Within r2SCAN+rVV10, Rb2ZnBr4 (Pnma) is found to have a ⟨V_Bader⟩(Rb) of 29.5 Å³, a ⟨V_Bader⟩(Zn) of 13.4 Å³ and a ⟨V_Bader⟩(Br) of 41.4 Å³.
Rh2AuIn (P4/mmm) was studied in r²SCAN, where its In 5p orbital occupancy per atom equals 2.0 and its occupied In 5p band centre relative to EF equals -3.91 eV.
triclinic RbAg₂AsCl₈ (P1̄, No. 2) was studied in HSE, where its calculated bandgap equals 0.16 eV.
tetragonal TiCoCu (I4mm, No. 107) was studied in r2SCAN+SOC, where its Ti orbital moment for magnetization along the c axis equals -0.007 μB, its Co orbital moment for magnetization along the c axis equals 0.047 μB, its mL(Ti) with spins along the a direction equals -0.008 μB and its mL(Co) with spins along the a direction equals 0.049 μB.
Within r²SCAN, orthorhombic HfMoGe (Pnma, No. 62) is found to have a ħω_p of 2.99 eV, an rms electron group velocity at EF of 4.05 ×10⁵ m/s, a figure of merit ρ0λ of 23.9 ×10⁻¹⁶ Ω m², a min. plasma freq. of 2.66 eV, a ħω_p (max) of 3.17 eV and a ρλ product along the best axis of 21.9 ×10⁻¹⁶ Ω m².
Sm-type Gd was studied in r²SCAN (remark: metallic, and in good metals electrons carry most of the heat), where its ratio of bulk modulus to shear modulus equals 1.54, its longitudinal sound velocity equals 3.06 km s⁻¹, its shear wave velocity equals 1.80 km s⁻¹, its average sound velocity equals 2.00 km s⁻¹, its θ_Debye equals 183 K and its theoretical minimum κL equals 0.35 W/mK. Experimentally, Gd (P63/mmc) has a transverse speed of sound of 1.677 km/s (293 K). Experimentally, Gd (hcp, P63/mmc) has a longitudinal speed of sound of 3000 m/s (293 K). Experimentally, Gd (α, P63/mmc) has a Debye temperature of 152 K (calorimetric).
Within r²SCAN, monoclinic Hf₂TiNi₂Pd₂As₄ (Pm, No. 6) (remark: metallic, and in good metals electrons carry most of the heat) is found to have a ratio of bulk modulus to shear modulus of 2.28, a longitudinal sound velocity of 4.89 km s⁻¹, a shear wave velocity of 2.57 km s⁻¹, an average sound velocity of 2.87 km s⁻¹, a θ_Debye of 337 K and a theoretical minimum κL of 0.87 W/mK.
The (010) surface of Y3Mg5 (Cmmm) (ending in YMg3 over Y) was studied in r²SCAN, where its WF equals 3.43 eV.
Within r2SCAN with HSE06 band edges, the Oᵢ defect in InVO₄-V is found to have a (0/-2) CTL above the VBM of 2.32 eV.
rhombohedral ScAuAl₄Ge₂ (R3̄m, No. 166) was studied in r²SCAN, where its rigidity modulus equals 52.8 GPa, its elastic modulus equals 133 GPa, its transverse contraction ratio equals 0.26, its theoretical density equals 5.45 g/cm^3, its K equals 92.5 GPa and its universal elastic anisotropy index equals 0.22.
Within r2SCAN+rVV10 with HSE06 band edges, MoTeSe on GaTe (remark: this method failed a lab check: barrier for holes) is found to have a valence band offset of GaTe with respect to MoTeSe of 0.0608 eV.
Within r²SCAN, a randomly substituted solid solution of Sr₀.₃₅Ca₀.₆₅WO₄ (I4₁/a, No. 88) is found to have an alloy formation energy relative to the end members of 5.5 meV atom⁻¹, an interaction parameter Ω of 0.146 eV per shared site, a theoretical density of 6.21 g/cm^3 and a volume expansion relative to Vegard's rule of 0.1 %.
Within r2SCAN+rVV10 with HSE06 band edges, Fm-3m YP(100) on Pnma YScO3(001) (remark: this method failed a lab check: a barrier's change between two metals on one substrate) is found to have a ΦBn of 3.48 eV and a ΦBp of 2.82 eV.
Within r2SCAN with HSE06 band edges, Ta on C's site in 4H-SiC (P63mc) (site 2a at 0 0 0.19, in the growth that favours it most) is found to have a defect formation energy E^f for a mid-gap Fermi level of 9.40 eV.
tetragonal Fe₆InSb (P4/mmm, No. 123) ((001) in-plane biaxial strain of +3.6%, no out-of-plane cell relaxation) was studied in HSE12, where its electronic density of states near the Fermi level (within about 0.2 eV) equals 0.383 states/eV per atom, its spin polarisation in the vicinity of the Fermi level equals -54.97 % and its max. atomic spin moment ms equals 3.333 μB.
monoclinic TlReBr₆ (C2/c, No. 15) was studied in r2SCAN+rVV10, where its magnetic moment per atom equals 0.25 μB/atom.
cubic RuTe₂ (Pa3̄, No. 205) was studied in HSE, where its calculated lowest direct bandgap equals 1.01 eV, its bandgap calculated with spin–orbit coupling (SOC) equals 0.72 eV and its calculated SOC-corrected minimum direct gap equals 0.97 eV. In the lab, RuTe2 (Pa-3) shows a band gap of 0.39 eV (single crystal, optical absorption).
monoclinic Bi₃SbSe₂Te₄ (Pm, No. 6) ((010) in-plane biaxial strain of +2%, no out-of-plane cell relaxation) was studied in GFN1-xTB (tight binding), where its strain energy equals 5.975 meV atom⁻¹ and its mean biaxial stress (tension positive) equals 1.417 GPa.
Within GGA-PBEsol, CsCaSbCl6 (P312) is found to have a lowest zone-centre optic mode frequency (negative when imaginary) of 29.69 cm⁻¹, an average high-frequency dielectric constant of 2.897, an orientationally averaged refractive index in the long-wavelength limit of 1.702 and an extraordinary minus ordinary refractive index of -0.117.
triclinic RbCdYBrCl₅ (P1, No. 1) was studied in GGA-PBEsol, where its static relative permittivity equals 7.0.
KSeO4 (P-1) was studied in r²SCAN, where its calculated bandgap equals 4.15 eV.
Chevrel-phase Mo₃S₄ (at T = 300 K) was studied in r²SCAN, where its Λ_median of heat-carrying phonons equals 47 nm, its median phonon group velocity (heat-carrying modes) equals 2.6 km s⁻¹ and its τ_median of heat-conducting phonons equals 16 ps.
The Hf_Ti defect (site 4 of 5) in monoclinic Ti₅VC₂N₄ (Cm, No. 8) (sublattice concentration 1/15) was studied in GGA-PBEsol, where its electronic density of states near the Fermi level (within about 0.4 eV) equals 0.378 states/eV per atom.
Within r2SCAN+rVV10, the ε-ZnO₂H₂ (010)/hexagonal MoTe₂ (0001) interface is found to have an ideal work of separation (W_sep) of 0.389 J/m², a shortest distance across the interface of 2.88 Å and an interfacial dipole of 0.733 eV.